Computed values

In the lab, unstrained Fe0.6Ni0.4 (alloy, Fm-3m) shows a saturation moment per atom of 1.8 μB (experimental value quoted from Swartzendruber et al.). According to LDA (VWN), Fe3Ni2 (Fmmm) (+1% biaxial strain in the (001) plane, other dimensions held) has a total magnetic moment per atom of 1.61 μ_B/atom.

At the r2SCANh level, WSb2O6 (P-1) shows a total magnetic moment per atom of 0.00 μ_B/atom.

According to r²SCAN, LiB3 (P4/mbm) has a total magnetic moment per atom of 0.00 μ_B/atom.

According to r2SCAN+rVV10, BaLa2S4 (I-42d) has a total magnetic moment per atom of 0.00 μ_B/atom.

According to rev-vdW-DF2, LiOH (lithium hydroxide) (P4/nmm) has a total magnetic moment per atom of 0.00 μ_B/atom.

At the r²SCAN level, Sn4Po3Te (Pm-3m) shows a total magnetic moment per atom of 0.00 μ_B/atom.

According to PBEsol, Na2ZnSiS4 (I-4) has a total magnetic moment per atom of 0.00 μ_B/atom.

At the PBEsol level, Rh3Pt4Cu2 (P-3m1) shows a total magnetic moment per atom of 0.00 μ_B/atom.

According to r2SCAN+rVV10, Hf2SeBr5 (Amm2) has a total magnetic moment per atom of 0.03 μ_B/atom.

At the PBEsol level, YHfSbO6 (P-1) shows a total magnetic moment per atom of 0.00 μ_B/atom.

At the PBEsol level, a (111) surface slab of Ni3Fe (around 8 Å in thickness) shows a total magnetic moment per atom of 1.23 μ_B/atom.

At the r2SCAN+rVV10 level, Hg2Zn2(SO4)3 (Cc) shows a total magnetic moment per atom of 0.00 μ_B/atom.

At the r²SCAN level, Rb2BaHgF6 (P2_1) shows a total magnetic moment per atom of 0.00 μ_B/atom.

At the r2SCAN+rVV10 level, Li4PtH4 (I4/m) shows a total magnetic moment per atom of 0.00 μ_B/atom.

At the r2SCAN+U level, LiCrMo2O8 (P2) shows a total magnetic moment per atom of 0.00 μ_B/atom.

At the r2SCAN+U+rVV10 level, RbFeCl3 (C2/c) shows a total magnetic moment per atom of 0.00 μ_B/atom.

At the HSE06 level, TlSbO3 (R-3) shows a total magnetic moment per atom of 0.00 μ_B/atom.

According to r²SCAN, Th6Ni5Bi5Sb3 (R3m) has a total magnetic moment per atom of 0.00 μ_B/atom.

According to r²SCAN, GdZrTc4 (P-3m1) (remark: the magnetic order is undecided) has a total magnetic moment per atom of 0.00 μ_B/atom.

According to r²SCAN, Ag3PO4 (P63mc) has a total magnetic moment per atom of 0.00 μ_B/atom.

According to optB86b-vdW, CsAuHg (P-6m2) has a total magnetic moment per atom of 0.00 μ_B/atom.

At the r2SCAN+rVV10 level, RhPtAg2Cd4 (P4mm) shows a total magnetic moment per atom of 0.00 μ_B/atom.

According to PBE, MoNiAs (Pnma) has a total magnetic moment per atom of 0.00 μ_B/atom.

At the PBE level, Cs3KAu4 (Pm-3m) shows a total magnetic moment per atom of 0.00 μ_B/atom.

According to r²SCAN, DyNiB4 (I4/mmm) (remark: 4f moments left out) has a total magnetic moment per atom of 0.00 μ_B/atom.

At the r²SCAN level, LiCN (lithium cyanide) (Pnma) shows a total magnetic moment per atom of 0.00 μ_B/atom.

At the r²SCAN level, CsNaSe2 (R-3m) shows a total magnetic moment per atom of 0.00 μ_B/atom.

At the r²SCAN level, Cs3Ca2Cl7 (I4/mmm) shows a total magnetic moment per atom of 0.00 μ_B/atom.

According to r2SCAN+rVV10, Rb2YInF6 (Fm-3m) has a total magnetic moment per atom of 0.00 μ_B/atom.

According to r²SCAN, CuReO4 (copper(I) perrhenate) (P2/c) has a total magnetic moment per atom of 0.00 μ_B/atom.

At the r2SCAN+rVV10 level, AgCuF6 (R-3) shows a total magnetic moment per atom of 0.50 μ_B/atom.

At the r²SCAN level, LaZnNTe (P63mc) shows a total magnetic moment per atom of 0.00 μ_B/atom.